Computed values

Compound  Space group  Case  Theory  Remark  Result  experimental value
Ga₃La₂Ba  P4/mmm, tetragonal  -  HSE06  -  formation energy -0.5 eV/atom  -
CaMnBi2  P4/nmm  -  r2SCAN+rVV10  -  magnetic moment per atom 0.0 Bohr magnetons per atom  -
Rh₅La₇  C2/m, monoclinic  -  r2SCAN  -  (ρλ)_max (worst transport axis) 28.5 ×10⁻¹⁶ Ω m²  -
Sr₂TeF₂  I4/mmm, tetragonal  F self-interstitial  r2SCAN with HSE06 band edges  -  acceptor level (0/-) above E_v 0.75 eV; acceptor level (0/-) below E_c 2.37 eV  -
TiInCs₂I₆  C2/m, monoclinic  -  r2SCAN+U+rVV10  -  largest on-site spin moment (sphere-integrated) 1.00 μ_B  -
ThLu₃  P6₃/mmc, hexagonal  -  r2SCAN  -  G-modulus 30 GPa; Young modulus 75 GPa  -
silica (SiO₂)  I4₁/amd, tetragonal  -  r2SCAN  without LO-TO splitting  highest-frequency Γ mode without LO–TO splitting 947 1/cm  SiO2 (P42/mnm): highest zone-centre phonon = 966.2 cm⁻¹ (Raman)
InRh₂Nd₂  P4/mbm, tetragonal  -  r2SCAN  -  average volume per atom 23 A^3/atom  -
amorphous Te₇₀Si₁₈Ga₁₂  -  -  r2SCAN+D3  a learned potential made the glass  formation energy E_f -0.063 eV/atom  -
MnLaSi₂  Cmcm, orthorhombic  -  r2SCAN  without LO-TO splitting  highest-frequency Γ mode without LO–TO splitting 363 1/cm  -
Pt₄La₃Ge₂  C2/m, monoclinic  -  r2SCAN  -  imaginary part of the dielectric constant due to interband transitions at 3 eV 11; imaginary part of the dielectric constant due to interband transitions at 5 eV 8.7  -
BiAg₂SbSe₄  I-4m2, tetragonal  121Sb Mössbauer parameters  r2SCAN  -  isomer shift (IS) at the Sb site relative to InSb -6.29 mm/s; EFG asymmetry parameter η at the Sb site 0.00  -
Ir₃Ba₂O₁₀  C2/m, monoclinic  (001)-oriented surface, outermost layer IrO₂, subsurface 2 O and, on the other side, outermost layer Ba, subsurface BaO₂  r2SCAN  -  mean specific surface energy 0.83 J/m^2; average tensile surface stress (τ_11 + τ_22)/2 0.3 N/m  -
ZnCdMg₂Te₄  P-4m2, tetragonal  under an applied pressure of 6 GPa  rMS-RPBEl  -  average volume per atom 30 A^3/atom  -
TaHfMg  Cmme, orthorhombic  -  r2SCAN  -  electric field gradient V_zz at Mg -0.83 ×10²¹ V/m²; EFG asymmetry parameter η at the Mg site 0.43; magnitude of e²qQ/h at the Mg site 3.98 MHz; position of the highest-frequency peak in the magnesium NQR spectrum 1.15 MHz; electric field gradient V_zz at Hf -13.1 ×10²¹ V/m²; EFG asymmetry parameter η at the Hf site 0.46  -
vysotskite (PdS)  P42/m  interstitial Na  a hydrogen-like model (on r2SCAN's band mass)  a hydrogen-like estimate  donor depth below E_c 0.02 eV; deepest defect level measured from the nearest band edge 0.02 eV  -